Computed values

## tungsten disulfide (WS₂) in P-6m2
GFN1-xTB (tight binding) results
remark: doubtful: it relaxed to a cell whose proportions differ from the given one's by over 8%
hole effective mass (harmonic mean over directions): 0.887 mₑ
experimental value: WS2 (single layer, P63/mmc): hole mass = 0.4 m_e (monolayer, film, 110 K, ARPES)

## ZnN6 in C2
r2SCAN results
hole effective mass (harmonic mean over directions): 1.701 mₑ